DFT results

[DFT-LDA] HCoOCl [P63mc], spins parallel: highest spin magnetic moment among all atomic sites = 2.607 μB
[r²SCAN+rVV10] C10H10N2O8S2Zn [P-1]: calculated band gap E_g = 2.78 eV
[r2SCAN meta-GGA] Fr2NaGaF6 [R-3m]: hole effective mass in the ab plane = 8.6 m₀, m_h* along c = 23 m₀
[PBE0] Ga2Al4P3As3 [Cm]: calculated direct band gap = 2.826 eV
[r2SCAN meta-GGA] Ta4Ge [Pnnm]: atomic volume = 17.4 Å3/atom
[r2SCAN meta-GGA] Sc3IrGa3Sn2 [P-62m]: DOS at the Fermi level (SOC included) = 0.27 per eV per atom
[r2SCAN meta-GGA] MgGa2GeN4 [I-42m] (remark: signs depend on the cell's orientation): piezoelectric strain coefficient d14 = -2.8 pC/N, piezoelectric strain coefficient d36 = -4.2 pC/N
[HISS] T′-phase La2CuO4, +2% biaxial strain in the (110) plane: lowest Γ-point phonon frequency excluding acoustic modes (imaginary reported as negative) = 113.3 1/cm
[r2SCAN meta-GGA] Zr5RuSb2 [I4/mcm]: DOS at the Fermi level (SOC included) = 0.96 per eV per atom
[r2SCAN meta-GGA] amorphous Si49Ta33Sc18 oxide (remark: a learned potential made the glass): energy of formation per atom = -3.036 eV per atom
[OFR2] Ta2SiSeTe [P3m1], +2% uniaxial strain along [1-100]: density of states within about 0.2 eV of the Fermi energy = 0.283 states/eV per atom
[r2SCAN meta-GGA] HfTiP [P-62m]: B_0 = 169 GPa
[r²SCAN+rVV10 with HSE06 band edges] SbAs3Se6 [P21/m], Te_{Sb} defect: transition level (+1/-1) above E_v = 0.42 eV, transition level (+1/-1) below E_c = 0.52 eV
[r²SCAN+rVV10] CuIn2PSe2 [I-4m2], at 600 K: 50% thermal conductivity accumulation frequency = 28 1/cm, 90% thermal conductivity accumulation frequency = 75 1/cm
[DFT (PBEsol)] Sb3GaPAs3 [R3m] (remark: doubtful): lattice parameter c = 56.85 angstrom
[r2SCAN meta-GGA] Y3Mg3Ag2 [P-62m]: C11 = 73.8 GPa, C12 = 45.5 GPa, C13 = 44.6 GPa, C33 = 65.5 GPa, C44 = 9.7 GPa
[r2SCAN meta-GGA] V2CAs [P63/mmc], (10-12) surface: E_surf = 1.81 J/m²
[r²SCAN+U] CoGaAlO4 [P41]: B_0 = 214 GPa
[r2SCAN meta-GGA] NaAuIn3Bi [Cmcm]: density ρ = 8.26 g/cc, decomposition energy (negative if stable) = 72 meV atom⁻¹, cohesive energy (E_coh) = 2.57 eV per atom, D(E_F) = 0.39 per eV per atom
[DFT (PBEsol)] MgPb2SnTe2S2 [P2/m]: θ_D^el = 221.2 K
[vdW-DF-cx] D024 TiPt3 [P63/mmc]: density of states within about 0.4 eV of the Fermi energy = 0.537 states/eV per atom
[r2SCAN meta-GGA] monoclinic CuF2 [P21/c], at 300 K: lattice component of thermal conductivity (κ_l) = 6.4 W/mK, isotopically pure lattice thermal conductivity = 6.4 W/mK, phonon thermal conductivity κ_ph in grains of size 100 nm = 5.4 W/mK, thermal diffusivity α (lattice only) = 2.1 mm²/s, constant-volume heat capacity = 3.07 MJ/(m³ K), mode-heat-capacity-weighted average anharmonic linewidth as a percentage of frequency = 3.0
[r²SCAN+rVV10] In4SbTe3 [I4/mmm]: ρλ figure of merit along the worst transport axis = 17.9 ×10⁻¹⁶ Ω m²
[HSE06+D3(BJ)] 1T-TiS2, Sn_{Ti} defect, 1 in 9: calculated largest spacing between adjacent energy levels near the Fermi level = 0.517 eV, calculated HOMO-LUMO gap = 0.517 eV [measured: undoped TiS2 (1T, P-3m1): band gap 0.17 eV]
[r²SCAN+U] orthorhombic YbCoO3: magnetic polarization J = 0.23 T
[r²SCAN with spin–orbit coupling] Mn2VSe4 [C2/m]: V orbital moment for magnetization along the b axis = -0.042 μB
[r2SCAN meta-GGA] HfAu2Cu [P4/mmm], on the lattice of TaAu2Cu: density of states within about 0.2 eV of the Fermi energy = 0.492 states/eV per atom
[r²SCAN+rVV10] NaCl-type CeSb: largest magnetic moment from the spin density integrated over an atomic sphere = 1.02 μB [measured: ordered moment 2 μB (magnetically ordered phases, for Ce, quoted from earlier experiments)]
[r²SCAN with hybrid band edges] GaN/amorphous Nd0.9Si0.1O1.55 interface (remark: a learned potential made the glass; 4f levels left out): valence band offset (barrier for holes) = 0.253 eV
[r2SCAN meta-GGA] LaOBr [P4/nmm]: La root mean square displacement (1D RMSD) at 0 K = 0.034 angstrom, O root mean square displacement (1D RMSD) at 0 K = 0.057 angstrom, Br root mean square displacement (1D RMSD) at 0 K = 0.048 angstrom
[HISS] In3Sn (100) [I4/mmm], 9.4 Å film: calculated band gap E_g = 0.00 eV
[HSE06 hybrid DFT] Er2(CO3)3 [I213] (remark: 4f levels left out): calculated band gap E_g = 7.84 eV